{"formula": "yttrium oxide hydroxide nitrate", "sg": "P21", "xc": "r2SCAN meta-GGA", "largest Pockels coefficient [pm/V]": 0.74, "largest n3r [pm/V]": 3.81, "largest n3r over the permittivity along the field [pm/V]": 0.48}
{"formula": "magnesium sulfide", "sg": "R3m", "case": "(11-20) slab, MgS termination above MgS, from the bulk band edges", "xc": "HSE06 hybrid DFT", "surface ionization energy [eV]": 7.2}
{"formula": "Ag3AlB8", "sg": "P6/mmm", "xc": "DFT (PBEsol)", "volume [Å³/atom]": 10}
{"formula": "Sc2Au4ZnSn", "sg": "R-3m", "xc": "r2SCAN meta-GGA", "interband ε2 (3 eV)": 11, "interband ε2 (5 eV)": 7.4}
{"formula": "lutetium oxyiodide", "sg": "P4/nmm", "xc": "rVV10", "density [g/cm³]": 7.582, "mean distance to the nearest neighbour [Å]": 2.600, "lattice constant a [Å]": 3.890, "lattice constant c [Å]": 9.201, "mean distance from the Lu site to its 4 nearest neighbours [Å]": 2.225, "expt.": "a = 3.858, c = 9.189 Å (293 K, diffraction)"}
{"formula": "MgO (100)/PbF2 (111)", "xc": "r²SCAN+rVV10", "work of separation [J/m²]": 0.565, "shortest distance across [Å]": 1.94, "interface dipole [eV]": -0.0195}
{"formula": "15R-silicon carbide", "case": "Si-on-C antisite, 3a site, fractional coordinates 0, 0, 0.05, growth limit where the defect forms most readily", "xc": "r²SCAN with HSE06 band edges", "formation energy with Fermi level at valence band top (charge +1) [eV]": 3.18, "formation energy with Fermi level at valence band top (charge 0) [eV]": 3.76}
{"formula": "Mg2ZrPbO6", "sg": "R3", "case": "constrained to the Mg2ZrSnO6 lattice", "xc": "TPSS", "theoretical band gap [eV]": 2.4}
{"formula": "C9H10EuNO12", "sg": "P-1", "xc": "r²SCAN+rVV10", "field gradient Vzz (N) [×10²¹ V/m²]": -8.29, "field gradient's asymmetry (N)": 0.27, "quadrupole coupling size (N) [MHz]": 4.10, "highest NQR line (N) [MHz]": 3.35}
{"formula": "ZnGa8", "sg": "I4/mmm", "xc": "r2SCAN meta-GGA", "states at the Fermi level per eV per atom of its element (Zn 3d)": 0.010, "states at the Fermi level per eV per atom of its element (Ga 4s)": 0.11, "states at the Fermi level per eV per atom of its element (Ga 4p)": 0.27}
{"formula": "La2CoAlO6", "sg": "R-3", "case": "holes", "xc": "r²SCAN+U with spin–orbit coupling", "Seebeck coefficient at 600 K (doping 1e+18 per cm³) [μV/K]": 869, "Seebeck coefficient at 600 K (doping 1e+19 per cm³) [μV/K]": 671, "Seebeck coefficient at 600 K (doping 1e+20 per cm³) [μV/K]": 472, "Seebeck coefficient at 600 K (doping 1e+21 per cm³) [μV/K]": 276}
{"formula": "Cu2Au3Sn", "sg": "Cmmm", "case": "on the lattice of Cu2In3Sn", "xc": "r2SCAN meta-GGA", "theoretical band gap [eV]": 0.0}
{"formula": "Zn2V4O9", "sg": "P-1", "xc": "r²SCAN+U", "magnetic moment [μB/atom]": 0.4}
{"formula": "Ba3Pd7Pt2", "sg": "R-3m", "xc": "r2SCAN meta-GGA", "states at the Fermi level [per eV per atom]": 0.67}
{"formula": "La3Mg2Au3Tl", "sg": "Amm2", "case": "neutral La vacancy, Wyckoff position 2a at (0, 0, 0), La-rich limit", "xc": "r2SCAN meta-GGA", "unrelaxed formation energy [eV]": 2.97}
{"formula": "SrTiPt2In", "sg": "I-4m2", "xc": "rSCAN", "density of states within about 0.2 eV of the Fermi level [states/eV per atom]": 0.976}
{"formula": "film of La4Ti3O12 (10-14) on Cs2S (100)", "xc": "r²SCAN+rVV10 with HSE06 band edges", "valence offset (film less substrate) [eV]": -0.885, "conduction offset (film less substrate) [eV]": 0.392}
{"formula": "beta-TaNO", "sg": "P21/c", "case": "N-site P, 4.17% P-doped", "xc": "DD-RSH-CAM", "theoretical widest gap near the Fermi level [eV]": 2.487, "theoretical gap between filled and empty levels [eV]": 2.487, "expt.": "undoped TaNO (P21/c): band gap = 2.5 eV (approximate value)"}
{"formula": "Rb2BaTlAs2", "sg": "Pmc21", "xc": "r²SCAN+rVV10", "volume [Å³/atom]": 34}
{"formula": "Hf2RhIr", "sg": "Cmcm", "xc": "r2SCAN meta-GGA", "wavelength (dip in reflectance) [nm]": 410, "reflectance (dip in reflectance) [%]": 40}
{"formula": "Zr2Pb", "sg": "I4/mmm", "xc": "r²SCAN+rVV10", "density [g/cm³]": 9.40, "cohesive energy [eV/atom]": 5.33, "states at Fermi level [per eV per atom]": 0.398}
{"formula": "ordered CsBr0.2Cl0.8", "sg": "I4/m", "xc": "r²SCAN+rVV10", "shear modulus [GPa]": 6.1, "Young's modulus [GPa]": 16.2, "Poisson ratio": 0.33, "density [g/cm³]": 3.45, "hydrostatic bulk modulus [GPa]": 15.6, "universal anisotropy index": 6.3}
{"formula": "Zr3SSe5", "sg": "P3m1", "case": "under biaxial strain of +2% in the (0001) plane", "xc": "PET-OMat-S+D3(BJ) (machine-learned potential)", "lowest optical phonon at the zone centre (negative if imaginary) [cm⁻¹]": 26.11}
{"formula": "Rb2Hg2PdBr8", "sg": "C2/m", "xc": "HSE06 hybrid DFT", "theoretical band gap [eV]": 2.8}
{"formula": "Ta2GaC MAX phase", "sg": "P63/mmc", "xc": "r2SCAN meta-GGA", "mean Bader charge (Ta) [e]": 1.34, "mean Bader charge (Ga) [e]": -0.67, "mean Bader charge (C) [e]": -2.01}
{"formula": "Cs2SnI2Cl4", "sg": "I4/mmm", "xc": "r²SCAN+rVV10", "band centre from the valence band top (filled shells, I 5p) [eV]": -0.88, "electrons per atom (filled shells, Cl 3p)": 5.5, "band centre from the valence band top (filled shells, Cl 3p) [eV]": -2.17}
{"formula": "CsBePuSe3", "sg": "P21/m", "xc": "r²SCAN+rVV10 shifted to the HSE06 gap", "theoretical onset above band gap [eV]": 0.01, "onset of direct absorption at 10 per μm [eV]": 2.35, "direct absorption at 589 nm [per μm]": 0.00, "efficiency of an ideal solar cell 0.5 μm thick by direct absorption [%]": 17.9}
{"formula": "ScSe2S", "sg": "Cmcm", "xc": "r²SCAN+rVV10", "bulk modulus [GPa]": 62}
{"formula": "Sr5SnTe6", "sg": "C2/m", "xc": "HSE06 hybrid DFT", "theoretical band gap [eV]": 2.4}
{"formula": "Y3Ga5SiO14", "sg": "P3", "xc": "r²SCAN shifted to the HSE06 gap", "onset of direct absorption at 1 per μm [eV]": 5.56, "theoretical onset above band gap [eV]": 0.10, "onset of direct absorption at 10 per μm [eV]": 6.47, "direct absorption at 589 nm [per μm]": 0.00, "efficiency of an ideal solar cell 0.5 μm thick by direct absorption [%]": 0.0}
{"formula": "YIr on GaN(000-1)", "xc": "r²SCAN with HSE06 band edges", "remark": "this method failed its lab check", "electron barrier [eV]": 1.07, "hole barrier [eV]": 2.08}
{"formula": "LaInGe", "sg": "Cmcm", "xc": "r2SCAN meta-GGA", "formation energy [eV/atom]": -0.7}